- KMgIrCl6 (P-31c), at 300 K: r²SCAN+rVV10 lattice thermal conductivity 1.2 W/m-K, isotopically pure κph 1.2 W/m-K, κph with boundary scattering for 100 nm grains 0.99 W/m-K, thermal diffusivity due to phonons 0.82 mm²/s, constant-volume volumetric heat capacity ρc_v 1.47 MJ/(m³ K), heat-capacity-weighted anharmonic linewidth-to-frequency ratio in percent 3.3
- CuAu-ordered InGaP2, Cr_Ga defect, optimal growth conditions for forming the defect: r²SCAN with HSE06 band edges charge-state +2 formation energy (EF at the VB maximum) 1.57 eV, charge-state +1 formation energy (EF at the VB maximum) 0.95 eV, charge-state 0 formation energy (EF at the VB maximum) 1.26 eV, charge-state -1 formation energy (EF at the VB maximum) 2.22 eV, charge-state -2 formation energy (EF at the VB maximum) 4.07 eV
- TiPt2Al2 (Pmmn, #59): r²SCAN mean imaginary dielectric constant ε₂ due to interband transitions at wavelengths of 800 to 2500 nm 29
- TiAgAl6 (P4/mmm, #123): PET-OMAD-S (machine-learned potential) ΔEf -0.17 eV/atom
- Ti2V2Mn(110) surface (I4/mmm, #139), slab thickness = 8.5 Å: HSE06 electronic DOS in a window of about ±0.2 eV centered on the Fermi energy 0.831 states/eV per atom
- GeVO2(0001) surface (R-3m, #166), top layer Ge, then O: r²SCAN work function Φ 3.28 eV
- Sr6Pt2Au (P-31m, #162), +2.4% (0001) biaxial strain: optB88-vdW strain energy Es 5.813 meV per atom, direction-averaged in-plane stress σip (positive for tension) 0.943 GPa
- alpha-Li5AlO4, C_O defect, Wyckoff 8c, x = 0.01, y = 0.51, z = 0.75, in the chemical potential limit that most favors the defect: r²SCAN with HSE06 band edges (remark: further charges may be stable) charge-state +1 formation energy (EF at the VB maximum) 1.20 eV, charge-state 0 formation energy (EF at the VB maximum) 3.42 eV, charge-state -1 formation energy (EF at the VB maximum) 7.81 eV, charge-state -2 formation energy (EF at the VB maximum) 13.55 eV
- PbSiGe2 (C2/m, #12), uniaxially strained by +1% along [010]: HSE06 computed band gap 0.00 eV
- Y4S2TeSeH4 (C2/m, #12): r²SCAN mean atomic volume 16.7 Å³ per atom
- RuIr2Zn (P4/mmm): r²SCAN imaginary dielectric function ε2 (interband only) at 3 eV 21, imaginary dielectric function ε2 (interband only) at 5 eV 8.1
- CoPtPd5 (R3m, #160): r²SCAN computed band gap 0.00 eV
- ZrTiV3Fe (R3m, #160): HSE03 computed band gap 0.00 eV
- Ir8Ni (I4/mmm, #139): r²SCAN electronic DOS in a window of about ±0.2 eV centered on the Fermi energy 1.044 states/eV per atom
- Sc2Pt3Cu2 (C2/m, #12): r²SCAN Bader volume averaged over Sc sites 9.8 Å³, Bader volume averaged over Pt sites 21.8 Å³, Bader volume averaged over Cu sites 13.2 Å³
- Ni7SnAs2 (I4/mmm, #139): r²SCAN 4s orbital population per As atom (occupied states) 1.6, EF-referenced center of mass of the occupied As 4s partial DOS -12.91 eV, 4p orbital population per As atom (occupied states) 3.9, EF-referenced center of mass of the occupied As 4p partial DOS -5.35 eV
- BP(100) deposited on Ca4Sb2O(001), coincidence cell 2: r²SCAN+rVV10 with HSE06 band edges valence band lineup (BP measured from Ca4Sb2O) -0.0682 eV, conduction band lineup (BP measured from Ca4Sb2O) 0.518 eV
- La2CoPdN (P4/mmm, #123): r²SCAN La 5d PDOS at EF (states/eV/La atom) 0.36, La 4f PDOS at EF (states/eV/La atom) 0.047, Co 3d PDOS at EF (states/eV/Co atom) 0.46, Pd 4d PDOS at EF (states/eV/Pd atom) 0.093, N 2p PDOS at EF (states/eV/N atom) 0.036
- YZrZn4 (Pmmm, #47): r²SCAN spectral reflectance R(λ) at 450 nm 38 %, spectral reflectance R(λ) at 550 nm 45 %, spectral reflectance R(λ) at 633 nm 55 %, spectral reflectance R(λ) at 650 nm 56 %
- Mo2Mn3Si (R-3m, #166): SevenNet-l3i5 (machine-learned potential) lowest zone-center optical phonon frequency (negative if imaginary) 82.36 cm-1
- Fe5GeB2 (I4/mcm): r²SCAN volume scaling exponent of the magnetic moment 0.70, hydrostatic bulk modulus 194 GPa
- Ca3Ga4Si2 (C2/m, #12): r²SCAN Bader volume averaged over Ca sites 14.7 Å³, Bader volume averaged over Ga sites 24.2 Å³, Bader volume averaged over Si sites 26.1 Å³
- Ca2LaSbO6 (Pc, #7): r²SCAN electron density-of-states effective mass 0.62 m₀, effective density of states for electrons at T = 300 K 1.2e+19 cm⁻³, energy separation to the next conduction band 0.16 eV, valence-band hole effective mass 4.6 m₀, hole DOS effective mass 6.0 m₀, effective density of states in the valence band at 300 K 3.7e+20 cm⁻³
- Zr2NiSi2 (P4/mbm): HSE06 computed band gap 0.00 eV
- Sr3In2As4 (Pnnm), at 300 K: r²SCAN+rVV10 third-order force as a percentage of the second-order force for classical thermal displacements 20, four-phonon percentage of the total scattering rate of heat-carrying phonons 8, wave-like tunneling share of κL in percent 7
- AuIn2Se (Cmc21, #36): r²SCAN+rVV10 Vzz at the Se nucleus 8.14 ×10²¹ V/m², EFG asymmetry parameter η at the Se site 0.20
- CoV3S6 (P6322): HSE06 computed minimum vertical gap between the valence and conduction bands 0.66 eV
- Mg2TiIn4 (I4/mmm, #139): r²SCAN elastic modulus c11 111 GPa, elastic modulus c12 23.5 GPa, elastic modulus c13 51.9 GPa, elastic modulus c33 77.1 GPa, elastic modulus c44 50.4 GPa, elastic modulus c66 43.2 GPa
- antifluorite Mg2Sn: r²SCAN zero-point lattice expansion ΔV/V 0.64 % of volume, equilibrium volume at 300 K 26.15 Å³ per atom, mass density at 300 K 3.54 g/cm3, static bulk modulus B0 46 GPa, bulk modulus (0 K) 45 GPa, bulk modulus (300 K) 43 GPa [measured: volume = 25.73 Å³/atom (diffraction), density = 3.6 g/cm³ (antifluorite), bulk modulus = 41.3 GPa (Voigt average from measured stiffnesses)]
- LiAcBe2H8 (P-3): HSE06 computed minimum vertical gap between the valence and conduction bands 4.82 eV, computed energy gap including spin-orbit interaction 4.68 eV, computed minimum direct band gap with spin-orbit coupling 4.70 eV
- Ca2CuAu7 (P-4m2, #115): r²SCAN optical absorption per unit volume of a small spherical particle in water between 400 and 700 nm 25 μm²/μm³, optical absorption per unit volume of a small spherical particle in water between 700 and 1350 nm 6.4 μm²/μm³
- CaNiIrGa2 (I-4m2, #119): r²SCAN Ca 3d PDOS at EF (states/eV/Ca atom) 0.36, Ni 3d PDOS at EF (states/eV/Ni atom) 0.32, Ir 5d PDOS at EF (states/eV/Ir atom) 0.47, Ga 4s PDOS at EF (states/eV/Ga atom) 0.059, Ga 4p PDOS at EF (states/eV/Ga atom) 0.34